DFT results

| Crystal | Space group | Case | experimental value | Method | Remark | Result |
|---|---|---|---|---|---|---|
| Sn3In3Sr2 | Pmmm, #47 | - | - | r²SCAN | - | 5s-projected electron count per In site in the occupied bands 1.4; EF-referenced center of mass of the occupied In 5s partial DOS -4.86 eV; 5p-projected electron count per In site in the occupied bands 2.0; EF-referenced center of mass of the occupied In 5p partial DOS -2.66 eV; 5s-projected electron count per Sn site in the occupied bands 1.6; EF-referenced center of mass of the occupied Sn 5s partial DOS -6.80 eV |
| wurtzite GaN | P63mc, #186 | F(i)–Li(Ga) center | - | r²SCAN | Li_Ga–F_i(0) can rearrange into a lower defect; Li_Ga–F_i can rearrange into a lower defect | ε(0/-) − Ev 0.53 eV |
| LiTlPuSe3 | Cmcm | - | - | r2SCAN+rVV10 | - | formation energy relative to the convex hull 40 meV per atom; cohesion energy 3.89 eV atom⁻¹; D_calc 7.30 g/cm^3; ΔHf (incl. SOC) -1.247 eV atom⁻¹ |
| MgLi4TeO6 | C2, #5 | - | - | r²SCAN | - | cell volume per atom 9.2 Å3/atom |
| SnAgF6 | P-1, #2 | - | volume = 14.73 Å³/atom (diffraction) | r²SCAN | - | cell volume per atom 14.5 Å3/atom |
| NiP2O7 | P21, #4 | calculated at 600 K | - | r2SCAN+U | - | intragrain lattice thermal conductivity along a for a grain size of 100 nm 3.1 W/mK; single-grain lattice thermal conductivity κl (b axis, 100 nm grain) 2.0 W/mK; κL ∥ c (within one 100 nm grain) 2.2 W/mK |
| BaZn2AlSn | Fmm2 | - | - | HSE | - | N(E) within ~0.4 eV of EF 0.286 states/eV per atom |
| LiTa3O8 | P21/c | - | - | MACE-MPA-0 (machine-learned potential) | - | heat of formation -2.97 eV atom⁻¹ |
| Zn4HfMg | P6/mmm, #191 | - | - | r²SCAN | - | heat of formation -0.24 eV atom⁻¹ |
| Pd8GeBi2 | Immm, #71 | - | - | r²SCAN | - | cell volume per atom 17.1 Å3/atom |
| VPdS2 | P-6m2, #187 | (0001)-oriented surface, outermost layer Pd, subsurface S | - | r²SCAN | - | electron work function 3.93 eV |
| O3-ScNaO2 | - | - | - | HSE | - | calculated min. direct gap 6.54 eV; calculated E_gap with SO coupling 5.82 eV |
| Mo8Ca8Sr8Ba8O47S | Imm2, #44 | - | - | r²SCAN | - | magnetic moment 0.00 μ_B/atom |
| WVS3Se | P3m1, #156 | keeping the TaWS3Se lattice | - | v2-sregTM | - | magnetic moment 0.15 μ_B/atom |
| BaSrCu2As2 | P-3m1 | - | - | r²SCAN | - | cell volume per atom 23.7 Å3/atom |
| Zn2IrBaGe | P4/mmm, #123 | - | - | r²SCAN | - | heat of formation -0.44 eV atom⁻¹ |